Calculated properties

According to r2SCAN meta-GGA, monoclinic double perovskite Sr₂YNbO₆ has a volume of 14 Å³/atom. In experiments on it, the volume is 14.05 Å³/atom (293 K, diffraction). At the r2SCAN meta-GGA level, Ni₇Si₂Sb [I4/mmm] shows a volume of 12 Å³/atom.